DFT results

Crystal & Space group & Case & Functional & Remark & Result & measured \\
\hline
PdB2F8 & C2/m & - & HSE12s & doubtful: a missing or small moment may come from starting with too little spin, or none & computed Eg (direct) 3.344 eV & - \\
CuPt-ordered InAlP2 & - & +2% uniaxial strain along [0001] & PBEsol0 & - & computed Eg (direct) 2.799 eV & Al0.5In0.5P (alloy, F-43m): smallest direct gap = 2.69 eV (film, 5 K) \\
Ba3Mg4Zn2Sb6 & P31m & -0.8% uniaxial strain along [11-20] & M06-SX & - & computed Eg (direct) 1.293 eV & - \\
Al3AsSb2 & I-4m2 & -3.6% biaxial strain in the (001) plane & DFT-HSE06 & - & computed Eg (direct) 1.604 eV & - \\
double perovskite calcium magnesium tungstate & - & (010) facet, 5.6 Å film & DFT-HSE06 & - & computed Eg (direct) 4.441 eV & - \\
orthorhombic V2MoO8 & Cmm2 & +1% biaxial strain in the (001) plane & DFT-PBEsol & - & computed Eg (direct) 1.191 eV & - \\
KSbF6 & R-3 & on the lattice of KUF6 & DFT-HSE06 & - & computed Eg (direct) 7.528 eV; elastic constant C11 11.75 GPa; elastic constant C12 12.74 GPa; elastic constant C13 4.81 GPa; elastic constant C33 3.91 GPa; elastic constant C44 5.18 GPa & - \\
trigonal Cd3Hg2ZnSe6 & P3m1 & on the lattice of Cd3Hg2ZnS6 & HSEsol & - & computed Eg (direct) 0.882 eV & - \\
orthorhombic AgCNS & - & -2% uniaxial strain along [001] & GW (G0W0@r2SCAN) & - & computed Eg (direct) 3.905 eV & - \\
orthorhombic AgHS & Aem2 & two-dimensional crystal, 1 layer & rVV10 & - & computed Eg (direct) 2.311 eV & - \\
orthorhombic SiGe & Imm2 & -2.4% biaxial strain in the (001) plane & DFT-HSE06 & - & computed Eg (direct) 1.131 eV; E_strain 14.34 meV atom⁻¹; mean in-plane stress σ∥ (positive = tensile) -4.199 GPa & - \\
Al4NAs2Sb & I-42m & at 0.5 GPa & DFT-HSE06 & - & computed Eg (direct) 1.711 eV & - \\